Calculated properties

ZnHgCdMgTe$_{4}$ (Pm) was studied in GGA-PBEsol, where its mean atomic volume equals 32.4 Å³ per atom. Within HSE06 hybrid DFT, In$_{4}$GeP$_{2}$Te (I-42m) is found to have a mean atomic volume of 29.0 Å³ per atom. K$_{2}$BF$_{6}$ (Cm) was studied in r2SCAN meta-GGA, where its mean atomic volume equals 14.6 Å³ per atom. AlLuH$_{6}$ (R-3m) was studied in SevenNet-l3i5 (machine-learned potential), where its mean atomic volume equals 8.0 Å³ per atom. Within r2SCAN meta-GGA, PaScBa$_{2}$O$_{6}$ (Fm-3m) is found to have a mean atomic volume of 15.7 Å³ per atom. Ba3Mg4Zn4 (Immm) was studied in r2SCAN meta-GGA, where its mean atomic volume equals 28.4 Å³ per atom. Cu$_{2}$Rh$_{3}$ (R-3m) was studied in optPBE-vdW, where its mean atomic volume equals 13.5 Å³ per atom. Sb3Te4 (P63/m) was studied in GGA-PBEsol, where its mean atomic volume equals 31.6 Å³ per atom. Zn$_{4}$CdSeTe$_{4}$ (R3m) ((10-10) biaxial strain, ε = -1.2%) was studied in r2SCAN meta-GGA, where its mean atomic volume equals 28.2 Å³ per atom. Within HSE06 hybrid DFT, GaB4NP4 (R3m) is found to have a mean atomic volume of 11.9 Å³ per atom. Ba2Bi2S7 (Imma) was studied in r2SCAN meta-GGA, where its mean atomic volume equals 28.8 Å³ per atom. Within DFT-LDA, C40 TiSi$_{2}$ is found to have a mean atomic volume of 13.6 Å³ per atom. Experiment gives TiSi2 (Fddd) a volume of 14.14 Å³/atom (diffraction).